Calculated properties

When Fe8 Ru1 S8 (space group Fm-3m) is calculated with r²SCAN, the E above hull is 31 meV/atom, the atomisation energy per atom is 4.44 eV per atom, the DOS(EF) is 0.34 per eV per atom, the band-structure Sommerfeld coefficient γ_band is 13.8 mJ/(mol K²) and the crystal density is 4.83 g/cc.
We ran r2SCAN+rVV10 on 1T-platinum ditelluride (PtTe2) and found that its E above hull is 0.0 meV/atom, its atomisation energy per atom is 4.14 eV per atom, its DOS(EF) is 0.40 per eV per atom, its band-structure Sommerfeld coefficient γ_band is 2.85 mJ/(mol K²), its crystal density is 9.97 g/cc and its E_form (SOC) is -0.400 eV per atom. When it is measured, the density is 10.16 g/cm³ (moncheite) and the formation enthalpy is -81 kJ/mol (powder, 298.15 K, calorimetry).
We ran r2SCAN+rVV10 on Cs2Hg2SnCl4 (space group I4/mmm) and found that its E above hull is 51 meV/atom, its atomisation energy per atom is 2.73 eV per atom, its DOS(EF) is 0.05 per eV per atom, its band-structure Sommerfeld coefficient γ_band is 1.17 mJ/(mol K²), its crystal density is 5.43 g/cc and its E_form (SOC) is -1.418 eV per atom.
When Al1 Au2 Nb1 (space group P4/mmm) is calculated with r²SCAN, the E above hull is 63 meV/atom, the atomisation energy per atom is 4.48 eV per atom, the DOS(EF) is 0.50 per eV per atom, the band-structure Sommerfeld coefficient γ_band is 4.76 mJ/(mol K²), the crystal density is 12.79 g/cc and the E_form (SOC) is -0.292 eV per atom.
When Ga5 Ti4 Zn1 (space group P4/m) is calculated with r²SCAN, the E above hull is 24 meV/atom, the atomisation energy per atom is 3.91 eV per atom, the DOS(EF) is 0.53 per eV per atom, the band-structure Sommerfeld coefficient γ_band is 12.4 mJ/(mol K²) and the crystal density is 6.51 g/cc.
We ran r2SCAN+rVV10 on La4PtSe3 (space group Cmmm) and found that its E above hull is 26 meV/atom, its atomisation energy per atom is 5.88 eV per atom, its DOS(EF) is 0.59 per eV per atom, its band-structure Sommerfeld coefficient γ_band is 11.20 mJ/(mol K²), its crystal density is 7.26 g/cc and its E_form (SOC) is -1.982 eV per atom.
We ran r²SCAN on Sr2Rh5InB2 (space group P4/mbm) and found that its E above hull is 63 meV/atom, its atomisation energy per atom is 5.04 eV per atom, its DOS(EF) is 0.36 per eV per atom, its band-structure Sommerfeld coefficient γ_band is 8.6 mJ/(mol K²) and its crystal density is 8.82 g/cc.
We ran r²SCAN on Ba4AgP (space group P4/mmm) and found that its E above hull is 61 meV/atom, its atomisation energy per atom is 2.95 eV per atom, its DOS(EF) is 0.56 per eV per atom, its band-structure Sommerfeld coefficient γ_band is 7.92 mJ/(mol K²) and its crystal density is 4.61 g/cc.
When Ir1 Nb2 Ta1 (space group P42/mmc) is calculated with r²SCAN, the E above hull is 0.0 meV/atom, the atomisation energy per atom is 7.49 eV per atom, the DOS(EF) is 0.46 per eV per atom, the band-structure Sommerfeld coefficient γ_band is 4.32 mJ/(mol K²), the crystal density is 13.62 g/cc and the E_form (SOC) is -0.524 eV per atom.
We ran r²SCAN on La2Pd5Ge (space group I4mm) and found that its E above hull is 88 meV/atom, its atomisation energy per atom is 4.83 eV per atom, its DOS(EF) is 0.14 per eV per atom, its band-structure Sommerfeld coefficient γ_band is 2.56 mJ/(mol K²) and its crystal density is 9.03 g/cc.
When Al2 B2 Mn3 (space group Cmmm) is calculated with r²SCAN, the E above hull is 33 meV/atom, the atomisation energy per atom is 4.53 eV per atom, the DOS(EF) is 0.38 per eV per atom, the band-structure Sommerfeld coefficient γ_band is 6.23 mJ/(mol K²) and the crystal density is 5.22 g/cc.
We ran r²SCAN on Ba2 O6 Sb1 Sr1 (space group Fm-3m) and found that its E above hull is 61 meV/atom, its atomisation energy per atom is 5.00 eV per atom, its DOS(EF) is 0.56 per eV per atom, its band-structure Sommerfeld coefficient γ_band is 13.2 mJ/(mol K²), its crystal density is 5.85 g/cc and its E_form (SOC) is -2.450 eV per atom.
When BaMg3Pt2 (space group C2/m) is calculated with r²SCAN, the E above hull is 25 meV/atom, the atomisation energy per atom is 3.81 eV per atom, the DOS(EF) is 0.32 per eV per atom, the band-structure Sommerfeld coefficient γ_band is 4.56 mJ/(mol K²), the crystal density is 7.14 g/cc and the E_form (SOC) is -0.691 eV per atom.
When Co1 In1 Mg4 (space group Immm) is calculated with r²SCAN, the E above hull is 58 meV/atom, the atomisation energy per atom is 2.34 eV per atom, the DOS(EF) is 0.22 per eV per atom, the band-structure Sommerfeld coefficient γ_band is 3.12 mJ/(mol K²) and the crystal density is 3.69 g/cc.
When As3 La2 Ni4 Sn1 (space group P-4m2) is calculated with r²SCAN, the E above hull is 71 meV/atom, the atomisation energy per atom is 4.65 eV per atom, the DOS(EF) is 0.55 per eV per atom, the band-structure Sommerfeld coefficient γ_band is 12.9 mJ/(mol K²), the crystal density is 8.01 g/cc and the E_form (SOC) is -0.818 eV per atom.
We ran r²SCAN on PdAu3Sn4 (space group P2/c) and found that its E above hull is 76 meV/atom, its atomisation energy per atom is 3.58 eV per atom, its DOS(EF) is 0.39 per eV per atom, its band-structure Sommerfeld coefficient γ_band is 7.44 mJ/(mol K²), its crystal density is 11.2 g/cc and its E_form (SOC) is -0.152 eV per atom.